formula  space group  system  experiment  method  result
hexagonal Au2HfAl  P63/mmc  -  -  r2SCAN meta-GGA  formation enthalpy -0.52 eV per atom
cubic Sr2AlNbO6  Fm-3m  Ga on the Nb site, 1 in 4  -  r²SCAN+rVV10  substitution energy E_sub 7.75 eV
orthorhombic AgInS2  -  -  a = 6.997, b = 8.273, c = 6.694 Å (diffraction, on the paper's own axes); AgInS2 (chalcopyrite, I-42d): density 5 g/cm³ (X-ray)  HSE06 hybrid DFT  length of lattice vector a 7.072 angstrom; b 8.333 angstrom; c 6.750 angstrom; crystal density 4.789 g/cm³; average nearest-neighbor distance 2.496 angstrom; shortest nearest-neighbor distance 2.467 angstrom
orthorhombic RbBrO4  Pnma  -  density 3.68 g/cm³ (298 K)  r2SCAN meta-GGA  energy above the ground-state hull 253 meV/atom; cohesive energy 2.67 eV per atom; crystal density 3.51 g/cm³
orthorhombic (NH4)2PO3F  Pna21  -  -  r²SCAN+rVV10  electron effective mass 0.54 m₀
rhombohedral LaCu2Si  R-3m  -  -  MACE-MPA-0 (machine-learned potential)  lowest zone-centre optic mode frequency (negative when imaginary) 77.05 cm^-1
hexagonal CoV4S8  P63/mmc  -  -  HSE06 hybrid DFT  computed lowest direct bandgap 0.80 eV
orthorhombic W2CrAl  Immm  -  -  r2SCAN meta-GGA  reflectivity at 450 nm 56 %; reflectivity at 550 nm 56 %; reflectivity at 633 nm 56 %; reflectivity at 650 nm 56 %